Computed values

With MACE-MPA-0 (machine-learned potential), we obtain for hexagonal Ba1 Sn5 (space group P6/mmm, #191) an average volume per atom of 32 A^3/atom.
In the lab, Ir1 Sn2 (Fm-3m) shows a volume of 21.22 Å³/atom (diffraction). Calculations on cubic Ir1 Sn2 (space group Fm3̄m, #225) with r2SCAN+rVV10 yield an average volume per atom of 21 A^3/atom.
When LiBeP (P4/nmm) is measured, the volume is 13.15 Å³/atom (diffraction). With DFT-PBEsol, we obtain for LiBeP (space group P4/nmm) an average volume per atom of 13 A^3/atom.
Calculations on monoclinic H3 Na1 S2 (space group C2/m, #12) with r2SCAN+rVV10 yield an average volume per atom of 21 A^3/atom.
Calculations on monoclinic Al1 Ni3 Y1 Zn1 (space group P2/m, #10) with DFT-r2SCAN yield an average volume per atom of 15 A^3/atom.
Calculations on Sm2Rh4InPb (space group P4/mmm) with DFT-PBE yield an average volume per atom of 19 A^3/atom.
With DFT-r2SCAN, we obtain for rhombohedral C1 Hf1 Mo1 (space group R3m, #160) an average volume per atom of 14 A^3/atom.
Calculations on SrIr2 (space group Fd-3m) (+1.5% biaxial strain in the (001) plane) with PET-MAD-S 1.6 (machine-learned potential) yield an average volume per atom of 19 A^3/atom.